{"formula": "Tl2NbBr6", "sg": "No. 12", "xc": "MACE-MPA-0 (machine-learned potential)", "remark": "without LO-TO splitting", "highest Γ-point phonon frequency [cm-1]": 197}
{"formula": "Cs4MoS4", "sg": "No. 215", "case": "at the lattice parameters of Rb4MoS4", "xc": "DFT-PBEsol", "remark": "without LO-TO splitting", "highest Γ-point phonon frequency [cm-1]": 384}
{"formula": "Ti6HfAl", "sg": "No. 187", "xc": "hybrid DFT (HSE06)", "remark": "without LO-TO splitting", "highest Γ-point phonon frequency [cm-1]": 284}
{"formula": "PN2F5", "sg": "No. 1", "case": "at 1.5 gigapascals", "xc": "SevenNet-l3i5+D3(BJ) (machine-learned potential)", "remark": "doubtful: it relaxed to a cell whose proportions differ from the given one's by over 8%; without LO-TO splitting", "highest Γ-point phonon frequency [cm-1]": 2344}
{"formula": "GaPO4", "sg": "No. 20", "xc": "DFT-PBEsol", "remark": "without LO-TO splitting", "highest Γ-point phonon frequency [cm-1]": 1157}
{"formula": "PbO2", "sg": "No. 58", "case": "at 4.5 gigapascals", "xc": "MACE-MPA-0 (machine-learned potential)", "remark": "without LO-TO splitting", "highest Γ-point phonon frequency [cm-1]": 622, "lab value": "PbO2 (P42/mnm) at ambient pressure: highest zone-centre phonon 653 cm⁻¹ (Raman)"}
{"formula": "LuTa3O9", "sg": "No. 62", "xc": "DFT (r2SCAN)", "remark": "without LO-TO splitting", "highest Γ-point phonon frequency [cm-1]": 909}
{"formula": "Cd2Zn3Se3Te2", "sg": "R3m", "case": "+1% biaxial strain in the (11-20) plane, other dimensions held", "xc": "DFT-PBEsol", "remark": "without LO-TO splitting", "highest Γ-point phonon frequency [cm-1]": 221}
{"formula": "Ca2Rh3Li", "sg": "No. 166", "xc": "DFT (r2SCAN)", "remark": "without LO-TO splitting", "highest Γ-point phonon frequency [cm-1]": 419}
{"formula": "SrPd2SiP", "sg": "No. 107", "xc": "DFT (r2SCAN)", "remark": "without LO-TO splitting", "highest Γ-point phonon frequency [cm-1]": 351}
{"formula": "CdZn2SeTeS", "sg": "No. 8", "xc": "hybrid DFT (HSE06)", "remark": "without LO-TO splitting", "highest Γ-point phonon frequency [cm-1]": 295}
{"formula": "RuIrPd", "sg": "No. 156", "xc": "DFT-PBEsol", "remark": "without LO-TO splitting", "highest Γ-point phonon frequency [cm-1]": 255}
{"formula": "Mg3Cd4S5Se2", "sg": "No. 160", "xc": "DFT-PBEsol", "remark": "without LO-TO splitting", "highest Γ-point phonon frequency [cm-1]": 375}
{"formula": "NbSe2Cl2", "sg": "No. 2", "xc": "r²SCAN+rVV10", "remark": "without LO-TO splitting", "highest Γ-point phonon frequency [cm-1]": 353}
{"formula": "LiZnAsO4·H2O", "sg": "Pna21", "xc": "r²SCANh", "remark": "without LO-TO splitting", "highest Γ-point phonon frequency [cm-1]": 3744}
{"formula": "KNp(SO4)2", "sg": "No. 2", "xc": "DFT (r2SCAN)", "remark": "without LO-TO splitting", "highest Γ-point phonon frequency [cm-1]": 1221}
{"formula": "Ir2AuZn3", "sg": "No. 123", "xc": "DFT-PBEsol", "remark": "without LO-TO splitting", "highest Γ-point phonon frequency [cm-1]": 228}
{"formula": "Ag3SO4F", "sg": "No. 215", "case": "uniaxially strained by -3% along [110]", "xc": "DFT-PBEsol", "remark": "without LO-TO splitting", "highest Γ-point phonon frequency [cm-1]": 1038}
{"formula": "Mg2Pb3S3Se2", "sg": "R-3m", "case": "+2% biaxial strain in the (10-10) plane", "xc": "hybrid DFT (HSE06)", "remark": "without LO-TO splitting", "highest Γ-point phonon frequency [cm-1]": 303}
{"formula": "Sn2Si2Ge", "sg": "R3m", "xc": "DFT (r2SCAN)", "remark": "without LO-TO splitting", "highest Γ-point phonon frequency [cm-1]": 408}
{"formula": "LaAgTi2O6", "sg": "No. 146", "xc": "r²SCANh", "remark": "without LO-TO splitting", "highest Γ-point phonon frequency [cm-1]": 836}
{"formula": "La2FeZnO6", "sg": "No. 148", "xc": "DFT-PBEsol", "remark": "without LO-TO splitting", "highest Γ-point phonon frequency [cm-1]": 682}
{"formula": "SrMg2P2", "sg": "I4/mmm", "xc": "DFT (r2SCAN)", "remark": "without LO-TO splitting", "highest Γ-point phonon frequency [cm-1]": 362}
{"formula": "ZnPbP2", "sg": "No. 39", "xc": "PET-OMat-S (machine-learned potential)", "remark": "without LO-TO splitting", "highest Γ-point phonon frequency [cm-1]": 314}